| Compound | Symmetry | Case | Functional | Remark | Result | experimental value |
|---|---|---|---|---|---|---|
| hexagonal InNi$_3$ | - | substitutional vanadium on the indium site, x_V = 25% | TASK | - | net μ$_{spin}$ per cell 0.056 Bohr magnetons; largest local spin magnetic moment μ$_{spin}$ 0.553 Bohr magnetons | - |
| Cd$_4$Cs$_7$KPb$_4$ | Cm | middle pair | LDA | doubtful: it includes the strain energy of another functional's geometry | E(pair) − E(isolated defects) -0.004 eV | - |
| As$_2$NiO$_6$Tl$_2$ | P-1 | - | r2SCAN+U+rVV10 shifted to the HSE06 gap | - | absorption threshold for vertical transitions at α = 1 μm⁻¹ 3.36 eV; calculated absorption onset relative to the band gap 0.08 eV; absorption threshold for vertical transitions at α = 10 μm⁻¹ 4.07 eV; absorption coefficient at 589 nm from direct transitions 0.00 per μm; limiting efficiency of a 0.5-micrometre-thick solar cell based on the direct absorption spectrum 1.4 % | - |
| Cr$_3$Ga/SiGe(100) | - | - | r2SCAN with HSE06 band edges | this method failed its lab check | Schottky barrier height for electrons 0.66 eV; Schottky barrier height for holes 0.37 eV | - |
| Ba$_2$S$_3$SeTi | Immm | - | r2SCAN+rVV10 | - | real part of the dielectric function at 633 nm 12; optical dielectric constant (imaginary part, 633 nm) 13 | - |
| Ba$_3$O$_9$WY$_2$ | P-3m1 | - | r²SCAN | has imaginary modes; without LO-TO splitting | maximum zone-center phonon frequency (no LO-TO splitting) 835 cm^-1 | - |
| KC3O4N3 | C2/m | holes | r2SCAN + spin-orbit coupling | The undoped crystal's own electrons and holes change the coefficient by 10 μV/K or more up to 10¹⁸ per cm³ at 900 K, and the second set's often at heavier doping and lower temperature too. Those values hang on the gap, and on giving electrons and holes the same relaxation time. r2SCAN usually makes a gap too narrow. HSE06 gives these bands a gap of 1.61 eV | thermopower at 300 K for a doping level of 1e+18 cm⁻³ 525 uV/K; thermopower at 300 K for a doping level of 1e+19 cm⁻³ 329 uV/K; thermopower at 300 K for a doping level of 1e+20 cm⁻³ 149 uV/K; thermopower at 300 K for a doping level of 1e+21 cm⁻³ 41 uV/K | - |
| Ba$_2$Li$_2$S$_5$Zr | C2/m | - | GGA-PBEsol | - | average volume per atom 22.5 Å³ per atom | - |
| GeIn$_2$S$_4$Sn | P2/m | - | MACE-MPA-0 (machine-learned potential) | - | average volume per atom 23.0 Å³ per atom | - |
| amorphous As42Se58 | - | - | r²SCAN | a learned potential made the glass | static dielectric constant 10.593 | - |
| BiIn$_2$LaO$_6$ | P-6m2 | - | LAK | - | harmonic mean of the directional hole effective masses 1.905 m_e | - |
| Ba$_4$HfN$_4$ | P-1 | - | r²SCAN | - | average volume per atom 22.3 Å³ per atom | - |
| Ba$_2$CuGe$_3$ | Fmmm | - | r²SCAN | - | imaginary part of the interband dielectric function at 0.5 eV 17; imaginary part of the interband dielectric function at 0.75 eV 22; imaginary part of the interband dielectric function at 1 eV 19; imaginary part of the interband dielectric function at 1.25 eV 14; imaginary part of the interband dielectric function at 1.5 eV 16; imaginary part of the interband dielectric function at 2 eV 15 | - |
| PdRhSbSc | F-43m | Mössbauer hyperfine parameters of 121Sb | r²SCAN | - | Sb Mössbauer isomer shift with respect to InSb 2.68 mm/s; antimony nuclear quadrupole coupling e²Qq 0.00 mm/s | - |
| Si$_{0.8}$B$_{0.2}$O$_{1.16}$N$_{0.5}$ glass | - | - | r²SCAN | a learned potential made the glass | static dielectric constant 4.78 | - |
| MgO$_6$Si$_2$V | C2/c | - | r2SCAN+U | - | maximum sphere-projected spin moment 2.22 Bohr magnetons | - |
| CrF$_6$Li$_2$Mn | P1 | - | r2SCAN+U | - | average volume per atom 11.3 Å³ per atom | - |
| FeIr$_3$Sc$_4$ | I4/mmm | - | r2SCAN + spin-orbit coupling | - | magnetocrystalline anisotropy K 1.19 MJ/m³; magnetocrystalline anisotropy (MCA) 0.98 meV per magnetic atom | - |
| Ba$_5$O$_{10}$Ru$_2$ | C222$_1$ | - | r²SCAN | - | average electron effective mass 4.80 m_e | - |
| Cu$_2$IrNiSc$_4$ | R-3m | neutral V$_\text{Cu}$ center, calculated in a cell of 32 atoms | r²SCAN | - | average outward movement of the atoms coordinating the defect site -0.041 Å; maximum atomic displacement in the host lattice 0.081 Å | - |
| CdMg$_3$O$_4$ | R3m | - | PET-OMat-S (machine-learned potential) | - | incompressibility 105 GPa | - |
| hexagonal GaS | - | start: r²SCAN | G0W0 from r2SCAN | - | minimum direct G0W0 band gap (r2SCAN starting point) 2.95 eV; r2SCAN-based G0W0 direct–fundamental gap difference 0.24 eV | smallest direct gap 2.92 eV (modulated reflectance at room temperature) |
| CsFrH$_2$Pt | P4/nmm | periodic 4/4 multilayer | GGA-PBEsol | - | enthalpy of formation -0.27 eV/atom | - |
| Na$_2$CrO$_4$·4H$_2$O | P2$_1$/c | - | r²SCAN | - | average volume per atom 10.4 Å³ per atom | - |
| BaLi$_4$Pd$_2$ | I4/mmm | - | r²SCAN | - | total magnetic moment per atom 0.00 μ_B/atom | - |
| CuCr3O8 | C2/m | - | r2SCAN+U | - | incompressibility 69 GPa | - |
| PtS$_2$ | P6$_3$mc | - | r2SCAN+rVV10 | - | incompressibility 51 GPa | - |
| Ag(001)/MoB(112) | - | - | r2SCAN+rVV10 | - | work of separation W$_{sep}$ 2.30 J/m²; work of adhesion (limited to the metal's work of cohesion) 2.30 J/m²; angle of contact 39 °; equilibrium interfacial distance d$_0$ 2.00 Å | - |
| O$_4$SrY$_2$ | Fd-3m | V$_\text{O}$ center | DD-RSH-CAM | further charges may be stable | (+2/+1) thermodynamic transition level above the valence band edge 3.71 eV; (+2/+1) thermodynamic transition level below the conduction band edge 3.13 eV; (+1/0) thermodynamic transition level above the valence band edge 5.03 eV; (+1/0) thermodynamic transition level below the conduction band edge 1.81 eV | - |
| Ga$_5$MnNi$_6$ | Cmmm | - | r²SCAN | - | minimum nickel–gallium bond distance d$_{min}$ 2.46 Å; minimum manganese–nickel bond distance d$_{min}$ 2.53 Å | - |
| Sc4Au3Sn | R-3m | - | r²SCAN | - | D(E$_F$) with spin-orbit interaction 0.53 per eV per atom | - |
| InP$_5$ | Pmc2$_1$ | conduction electrons | HSE06 + spin-orbit coupling | - | thermopower at 900 K for a doping level of 1e+18 cm⁻³ -427 uV/K; thermopower at 900 K for a doping level of 1e+19 cm⁻³ -453 uV/K; thermopower at 900 K for a doping level of 1e+20 cm⁻³ -269 uV/K; thermopower at 900 K for a doping level of 1e+21 cm⁻³ -124 uV/K | - |